Simulation summary

VSe$_{4}$I (space group C2/c) by r2SCAN+rVV10 -> D(E$_{F}$) with spin-orbit interaction 0.20 per eV per atom
CaTaO$_{2}$N (calcium tantalum oxynitride) (space group I4/mcm) by HSE06 -> theoretical band gap 2.34 eV; vs experimental value: CaTaO2N (alloy, Pnma): band gap 2.44 eV
Ca$_{5}$(PO$_{4}$)$_{3}$F (calcium fluoride phosphate) (space group P6$_{3}$/m) by r2SCAN, without spin-orbit coupling, over all directions -> electron band mass 0.55 m_e
LaReSi$_{2}$ (space group Cmcm) by HSE06 -> heat of formation -0.59 eV/atom
TaON (space group C2/m) by r2SCAN -> mean atoms-in-molecules (AIM) basin volume for Ta 9.8 Å3, mean atoms-in-molecules (AIM) basin volume for O 15.1 Å3, mean atoms-in-molecules (AIM) basin volume for N 14.9 Å3
NbMnRu2 (space group P4/mmm) by MACE-MPA-0 (machine-learned potential) -> G$_{Hill}$ 90.29 GPa, Young's modulus (Voigt–Reuss–Hill average) 240.7 GPa, elastic tensor component C$_{11}$ 376.1 GPa, elastic tensor component C$_{12}$ 133.7 GPa, elastic tensor component C$_{13}$ 211.7 GPa, elastic tensor component C$_{33}$ 293.5 GPa
YTeAt (space group Pmmn) by HSE06 -> theoretical band gap 1.97 eV
cubic potassium cadmium fluoride (space group Pm-3m) by r2SCAN (remark: has imaginary modes) -> most negative phonon frequency -98 cm^-1, maximum phonon frequency 526 cm^-1, highest long-wavelength LO phonon frequency ω$_{LO}$ 501 cm^-1
I-42d AgInS2(110) on P-4m2 AlInAs2(112) [zincblende (110)], fit 2 by HSE06 (remark: not checked against measurements) -> VBO (AgInS$_{2}$ − AlInAs$_{2}$) -0.82 eV, CBO (AgInS$_{2}$ − AlInAs$_{2}$) -0.78 eV
PdSnP (space group P2$_{1}$/c) by r2SCAN -> theoretical band gap 0.00 eV
PbTcO4 (space group P21/c) by r2SCAN -> closest Tc–O contact distance 1.76 Å, closest Pb–O contact distance 2.41 Å
Mg3MoN3 (space group Cmcm) by r2SCAN shifted to the HSE06 gap -> zero-frequency electronic refractive index 4.86, optical dielectric constant 23.7, birefringence in the long-wavelength limit 3.786, birefringence (λ = 589 nm) 1.151, direct optical absorption onset E$_{onset}$ at 1 μm⁻¹ 0.59 eV
C$_{7}$H$_{12}$Ag$_{3}$N$_{3}$O$_{6}$S (space group P-1) by r2SCAN+SOC -> spin-orbit-induced spin splitting in the valence band 0.00 meV, valence-band spin-splitting constant 0.00 eV Å, conduction band spin-splitting energy 0.00 meV, spin-splitting coefficient α for conduction electrons 0.00 eV Å
Ca$_{4}$Zn$_{3}$F$_{14}$ (space group P-62m) by r2SCAN -> density of states effective mass for electrons 0.58 m_e, 300 K effective density of conduction-band states N$_{C}$ 1.1e+19 per cm³, ΔE to next CB 2.33 eV, effective mass of holes 8.8 m_e, DOS effective mass m*$_{DOS}$ (holes) 16 m_e, effective density of states in the valence band at 300 K 1.6e+21 per cm³
RuPt$_{2}$ (space group C2/m) by r2SCAN -> volume per atom 14.7 A^3/atom
La2RhGe3 (space group P6/mmm) by r2SCAN -> bulk modulus B$_{0}$ 88 GPa
Hg$_{4}$NiF$_{10}$ (space group C2/m) by r2SCAN+U -> density of states effective mass for electrons 0.44 m_e, 300 K effective density of conduction-band states N$_{C}$ 7.2e+18 per cm³, ΔE to next CB (same spin) 0.85 eV, effective mass of holes 9.0 m_e, DOS effective mass m*$_{DOS}$ (holes) 8.0 m_e, effective density of states in the valence band at 300 K 5.7e+20 per cm³
CdGe$_{2}$O$_{5}$ (space group P-1) by r2SCAN -> VB1–VB2 splitting 0.08 eV
ordered Hg$_{0.5}$Cd$_{0.5}$S (space group Pna2$_{1}$), evaluated at temperature T = 300 K by r2SCAN+rVV10 -> phonon frequency below which 50% of the heat is carried 34 cm^-1, phonon frequency below which 90% of the heat is carried 103 cm^-1
BaZnSnS4 (space group Fdd2) by r2SCAN and r2SCAN+rVV10 -> index of refraction for a-polarized light 2.232, refractive index for light polarized along the b axis 2.101, refractive index for polarisation parallel to the c-axis 2.315
ScNbPt$_{6}$ (space group P4/mmm) by r2SCAN -> electronic DOS at the Fermi energy 0.16 per eV per atom
La$_{2}$Mg$_{4}$FeCu (space group Amm2) by r2SCAN+SOC -> magnetocrystalline anisotropy K 0.19 MJ/m³, MCA energy 0.23 meV per magnetic atom, net spin magnetization 0.12 T
LaPt$_{2}$ (100)/sodium chloride (100) junction by r2SCAN+rVV10 (remark: this method failed a lab check: work of separation) -> work of separation (WoS) 0.632 J/m2
In$_{2}$GaAs$_{3}$ (space group Imm2) by LDA -> theoretical band gap 0.00 eV
GaB2NAs2 (space group P3m1) by HISS -> volume per atom 12.8 A^3/atom
η-AuSn$_{4}$ (space group Ccce) by revPBE+D3 -> heat of formation -0.07 eV/atom; vs experimental value: AuSn4 (phase not stated): formation enthalpy -9.25 kcal/mol (298.15 K)
BaPt$_{2}$Zn (space group R-3m) by r2SCAN -> interband part of Im ε(ω) at a photon energy of 0.5 eV 25, interband part of Im ε(ω) at a photon energy of 0.75 eV 12, interband part of Im ε(ω) at a photon energy of 1 eV 9.6, interband part of Im ε(ω) at a photon energy of 1.25 eV 15, interband part of Im ε(ω) at a photon energy of 1.5 eV 14, interband part of Im ε(ω) at a photon energy of 2 eV 8.1
DyMoB$_{4}$ (space group Pbam) by r2SCAN+SOC (remark: The undoped crystal's own electrons and holes change the coefficient by 10 μV/K or more up to 10¹⁸ per cm³ at 300 K, up to 10¹⁹ at 600 K and up to 10²⁰ at 900 K, and the second set's often at heavier doping and lower temperature too. Those values, of which some even have their sign reversed, hang on the gap, and on giving electrons and holes the same relaxation time. r2SCAN usually makes a gap too narrow. In the DFT code and without spin-orbit coupling, HSE06 gives these bands a gap of 0.49 eV) -> ratio of a-axis electrical conductivity to relaxation time at 300 K without doping 0.017 ×10¹⁸ per Ω m s, ratio of a-axis electrical conductivity to relaxation time at 600 K without doping 0.78 ×10¹⁸ per Ω m s, ratio of a-axis electrical conductivity to relaxation time at 900 K without doping 3.4 ×10¹⁸ per Ω m s, intrinsic b-axis conductivity normalised by the relaxation time τ at 300 K 0.0067 ×10¹⁸ per Ω m s, intrinsic b-axis conductivity normalised by the relaxation time τ at 600 K 0.38 ×10¹⁸ per Ω m s, intrinsic b-axis conductivity normalised by the relaxation time τ at 900 K 1.9 ×10¹⁸ per Ω m s
CuBeGaSe$_{3}$ (51-2) (space group Cm) by r2SCAN -> surface energy γ 0.46 J/m2
PbS (lead(II) sulfide) (space group P6$_{3}$mc) by r2SCAN+rVV10 -> F$_{vib}$(50 K) 19 meV atom⁻¹, F$_{vib}$(100 K) 11 meV atom⁻¹, F$_{vib}$(200 K) -19 meV atom⁻¹, F$_{vib}$(298 K) -60 meV atom⁻¹, F$_{vib}$(600 K) -232 meV atom⁻¹, F$_{vib}$(1000 K) -519 meV atom⁻¹
LiCaFeN$_{2}$ (space group P3m1) by r2SCANh -> maximum atomic magnetic moment μ$_{max}$ 3.46 μB, magnetisation μ$_{0M}$ 0.00 T, ferromagnetic stabilization energy relative to the lowest competing magnetic order -268 meV per magnetic atom
ordered Cs$_{2.5}$Na$_{0.5}$As (space group P6$_{3}$/mmc) by r2SCAN+SOC -> spin-orbit-induced spin splitting in the valence band 0.00 meV, valence-band spin-splitting constant 0.00 eV Å, conduction band spin-splitting energy 0.00 meV, spin-splitting coefficient α for conduction electrons 0.00 eV Å